{"compound": "NiH", "space_group": "Fm-3m", "lab value": "formation enthalpy = -4.4 kJ/mol", "method": "DFT (LDA)", "formation energy [eV per atom]": -0.24}
{"compound": "cubic Ag3Sn", "space_group": "Pm-3m, cubic", "lab value": "Ag3Sn (Pmmn): Young's modulus = 78.9 GPa (nanoindentation)", "method": "PET-OMAD-S (machine-learned potential)", "shear modulus (Hill average) [GPa]": 22.99, "Young's modulus (Hill average) [GPa]": 64.45, "elastic constant C11 [GPa]": 131.4, "elastic constant C12 [GPa]": 98.08, "elastic constant C44 [GPa]": 28.50, "Poisson's ratio (Hill average)": 0.402}
{"compound": "cubic YScO3 (yttrium scandate)", "space_group": "Pm-3m, cubic", "method": "DFT-PBE", "volume [Å³ per atom]": 12.9}
{"compound": "(11-20) CuPt-ordered In2PAs surface", "space_group": "R3m, rhombohedral", "system": "thickness t = 6.3 Å", "method": "DFT-PBEsol", "mean distance to the nearest neighbour [Å]": 2.558, "distance between the film's outermost nuclei [Å]": 4.835, "shortest distance between two atoms [Å]": 2.514}
{"compound": "orthorhombic KAc2SbTe5", "space_group": "Pmm2, orthorhombic", "method": "r2SCAN+rVV10, from the optical spectrum", "plasma energy of the free electrons [eV]": 5.15}
{"compound": "trigonal TiNb16Cu", "space_group": "P-31m, trigonal", "method": "DFT-r2SCAN", "density [g/cm³]": 8.36, "cohesive energy [eV/atom]": 6.14, "states at Fermi level [per eV per atom]": 1.201}
{"compound": "KSbSe2", "space_group": "Cc", "method": "r2SCAN+rVV10", "density [g/cm³]": 3.97, "energy above competing phases [meV/atom]": 33, "cohesive energy [eV/atom]": 3.06}
{"compound": "GdMgTl", "space_group": "P63mc", "method": "DFT-r2SCAN", "formation energy [eV per atom]": -0.38}
{"compound": "cubic Li3TlTe3", "space_group": "Pm-3m, cubic", "system": "Pb replacing Tl, 1 out of 8", "method": "optB88-vdW", "remark": "doubtful: it includes the strain energy of another functional's geometry", "substitution energy [eV]": -0.28}
{"compound": "Sc3SbI6", "space_group": "P-6", "method": "DFT-HSE06", "calculated least direct gap [eV]": 1.13}
{"compound": "(110) zinc-blende gallium(III) nitride surface", "space_group": "F-43m, cubic", "system": "thickness t = 11.3 Å", "lab value": "GaN (wurtzite, P63mc): surface electron affinity = 4.1 eV (298 K)", "method": "PBE0@PBE", "surface electron affinity [eV]": 3.73}
{"compound": "3C-gallium(III) phosphide", "system": "-0.75% biaxial strain parallel to (001)", "lab value": "unstrained GaP (F-43m): volume = 20.24 Å³/atom (diffraction)", "method": "PET-OMAD-S (machine-learned potential)", "volume [Å³ per atom]": 19.9}
{"compound": "B2 TiRe", "method": "DFT-PBEsol", "bulk modulus [GPa]": 251}
{"compound": "trigonal PbGe4S5", "space_group": "P3m1, trigonal", "method": "vdW-DF3-opt2", "formation energy [eV per atom]": -0.33}
{"compound": "TiV2MoC4", "space_group": "P3m1", "method": "DFT-r2SCAN", "net magnetic moment [μB per atom]": 0.00}
{"compound": "antifluorite disodium oxide", "method": "DFT-HSE06", "calculated smallest direct gap [eV]": 3.399}
{"compound": "NbRuNiSi2", "space_group": "I-4m2", "method": "DFT-PBEsol", "volume [Å³ per atom]": 13.6}
{"compound": "rhombohedral GaCrSe2", "space_group": "R-3m, rhombohedral", "method": "DFT-r2SCAN", "formation energy [eV per atom]": -0.56}
{"compound": "tetragonal Sr5La7Cu12O36", "space_group": "P-42m, tetragonal", "method": "DFT-r2SCAN", "density [g/cm³]": 6.75, "energy above competing phases [meV/atom]": 37, "cohesive energy [eV/atom]": 5.07, "states at Fermi level [per eV per atom]": 0.21}
{"compound": "O3-NaRhO2", "space_group": "R-3m", "system": "+2% biaxial strain in the (11-20) plane", "lab value": "unstrained NaRhO2 (R-3m): band gap = 1.8 eV (298 K, UV-vis diffuse reflectance)", "method": "DFT-PBEsol", "calculated smallest direct gap [eV]": 1.253}
{"compound": "trigonal Sn5Sb4Te3", "space_group": "P-3m1, trigonal", "method": "r2SCAN+rVV10", "formation energy [eV per atom]": -0.10}
{"compound": "trigonal GeSi5", "space_group": "P3m1, trigonal", "method": "DFT (LDA)", "lowest optical phonon at the zone centre (negative if imaginary) [cm⁻¹]": 82.42}
{"compound": "rock-salt magnesia", "lab value": "volume = 9.31 Å³/atom (296 K, diffraction)", "method": "PBE+D4", "volume [Å³ per atom]": 9.6}
{"compound": "LaMgNi4H7", "space_group": "F-43m", "method": "DFT-r2SCAN", "density [g/cm³]": 5.93, "energy above competing phases [meV/atom]": 105, "cohesive energy [eV/atom]": 3.40, "states at Fermi level [per eV per atom]": 0.33}
{"compound": "CdHgSe2", "space_group": "P-4m2", "method": "PET-OMAD-S (machine-learned potential)", "shear modulus (Hill average) [GPa]": 14.52, "Young's modulus (Hill average) [GPa]": 39.76, "elastic constant C11 [GPa]": 75.66, "elastic constant C12 [GPa]": 31.70, "elastic constant C13 [GPa]": 45.30, "elastic constant C33 [GPa]": 60.45}
{"compound": "α-lithia", "system": "-1.2% biaxial strain parallel to (111)", "method": "DFT-PBEsol", "energy relative to the unstrained cell [meV/atom]": 1.757, "mean in-plane stress, positive in tension [GPa]": -2.347}
{"compound": "L12 scandium trialuminide", "system": "-4.5% biaxial strain parallel to (110)", "method": "DFT-PBEsol", "density of states within about 0.2 eV of the Fermi level [states/eV per atom]": 0.326, "mean Fermi velocity [10⁵ m/s]": 6.772, "Drude plasma energy (mean over directions) [eV]": 5.771, "resistivity times mean free path, ρλ (mean over directions) [10⁻¹⁶ Ω m²]": 12.66, "energy relative to the unstrained cell [meV/atom]": 49.65, "mean in-plane stress, positive in tension [GPa]": -11.25}
{"compound": "FeSi-type RhSn", "method": "DFT-PBE", "density [g/cm³]": 10.45, "energy above competing phases [meV/atom]": 12, "cohesive energy [eV/atom]": 4.89, "states at Fermi level [per eV per atom]": 0.24}
{"compound": "monoclinic CuSnO3 (copper(II) stannate)", "space_group": "Cc, monoclinic", "method": "DFT-r2SCAN", "largest atomic moment [μB]": 0.65, "magnetisation [T]": 0.00, "lead of parallel spins over the best other order [meV per magnetic atom]": -9}
{"compound": "monoclinic Pd2Co3NiO6", "space_group": "C2/m, monoclinic", "method": "optB86b-vdW", "remark": "doubtful: it includes the strain energy of another functional's geometry", "formation energy [eV per atom]": -1.04}
{"compound": "tetragonal CaMgSn2P4", "space_group": "I-4, tetragonal", "method": "r2SCANh", "calculated least direct gap [eV]": 2.10, "density [g/cm³]": 3.30, "energy above competing phases [meV/atom]": 104}
{"compound": "monoclinic Ba2MnO3", "space_group": "C2/c, monoclinic", "method": "DFT-HSE06", "calculated least direct gap [eV]": 3.28}